revTPSS run on anti-CdCl2-type Y₂C, shear strain of +1.8% between the [0001] and [112̄0] directions finished: density of states within about 0.2 eV of the Fermi level = 0.909 states/eV per atom, mean Fermi velocity = 2.073 10⁵ m/s
HSE06 run on Sn₂AuNi₂ [P3m1] finished: density of states within about 0.2 eV of the Fermi level = 0.296 states/eV per atom
PBEsol run on gamma′-AlNi₃, biaxial ε∥ = +1.6%, (001) plane finished: density of states within about 0.2 eV of the Fermi level = 0.920 states/eV per atom, mean Fermi velocity = 2.347 10⁵ m/s, spin polarisation near the Fermi level = -37.66 %, largest spin moment on one atom = 0.258 μB, energy relative to the unstrained cell = 3.683 meV/atom, mean in-plane stress, positive in tension = 3.147 GPa; vs experiment: unstrained AlNi3 (cubic Cu3Au type (L1_2), Pm-3m): ordered moment = 0.075 μB (for Ni, magnetisation)
r2SCAN run on Pb₃Yb (111) surface [Pm3̄m], film 5.6 angstroms in thickness (remark: doubtful) finished: density of states within about 0.2 eV of the Fermi level = 0.848 states/eV per atom
WC run on PtCsF₆ [R3̄m], -3% uniaxial deformation along [11̄00] (remark: doubtful: the cells may differ in a second way, such as a distortion that only some of them made, so their differences needn't come from the stated change) finished: density of states within about 0.2 eV of the Fermi level = 1.428 states/eV per atom, energy relative to the unstrained cell = -2.164 meV/atom, uniaxial stress, positive in tension = -0.750 GPa
PBEsol+SOC run on InGa2 [Fd-3m] finished: density of states within about 0.2 eV of the Fermi level = 0.435 states/eV per atom
LDA run on LaGaAl3 [I4mm] finished: density of states within about 0.2 eV of the Fermi level = 0.436 states/eV per atom
LDA run on Ti5CuAl4 [P4/mmm] finished: density of states within about 0.2 eV of the Fermi level = 0.888 states/eV per atom
mBEEF run on PtYAs [P6₃mc] finished: density of states within about 0.2 eV of the Fermi level = 0.342 states/eV per atom
r²SCAN+rVV10 run on Sn₂CuNi₄Sb [I4/mmm] finished: density of states within about 0.2 eV of the Fermi level = 0.604 states/eV per atom
WC run on SnLiCa [I4/mmm] finished: density of states within about 0.2 eV of the Fermi level = 0.639 states/eV per atom
LDA run on Au₅Mo [P6̄2m], biaxial ε∥ = +2%, (0001) plane finished: density of states within about 0.2 eV of the Fermi level = 0.722 states/eV per atom, spin polarisation near the Fermi level = 10.43 %, largest spin moment on one atom = 0.407 μB